Simulation summary

Ba2Ca2P2O (space group #139) by WC → volume 25 Å³ per atom
Na2Cu(SeO4)2 (space group P-1) by r2SCAN+U → volume 14 Å³ per atom
Sc3CrO6 (space group R-3) by r2SCAN+U → volume 11 Å³ per atom
Mg2InN (space group #194) by DFT (r2SCAN) → volume 17 Å³ per atom
Zr5Al4 (space group #193) by r2SCAN+D3(BJ)-ATM → volume 20 Å³ per atom
NaPbNpCl6 (space group #163) by r2SCAN+rVV10 → volume 29 Å³ per atom
NiGeO2 (space group P1) by r2SCAN+U → volume 13 Å³ per atom
Ba2SrV2O8 (space group #166) by PET-OMat-S+D3(BJ) (machine-learned potential) → volume 16 Å³ per atom
CoNi2Zn (space group #123) by DFT (r2SCAN) → volume 11 Å³ per atom
SrPbCl4 (space group #123) by DFT (r2SCAN) → volume 29 Å³ per atom
AuCu3-type YPt3 by DFT (r2SCAN) → volume 17 Å³ per atom [lab value: volume 16.93 Å³/atom (diffraction)]
SrBiO2(NO3) (space group #8) by DFT (r2SCAN) → volume 15 Å³ per atom